| crystal | space group | system | functional | result | lab value |
|---|---|---|---|---|---|
| beta-Si3N4 | P63/m | +2.25% shear strain between [0001] and [1-100] | r2SCAN+D3(BJ) | relative permittivity ε_r (electronic contribution, averaged over directions) 4.007; mean long-wavelength refractive index 2.002 | unstrained Si3N4 (P63/m): electronic permittivity = 4; unstrained Si3N4 (β, P63/m): refractive index = 2.02 (single crystal, at 589 nm, in the basal plane, immersion) |
| K2MgSe4Zn2 | C2/m | - | r2SCAN+D4 | relative permittivity ε_r (electronic contribution, averaged over directions) 4.747; mean long-wavelength refractive index 2.179 | - |
| Al2S5SeZn3 | R3 | ε_biax = -1.5% in the (0001) plane | r2SCAN+D3(BJ) | relative permittivity ε_r (electronic contribution, averaged over directions) 5.128; mean long-wavelength refractive index 2.264; n_e − n_o 0.029 | - |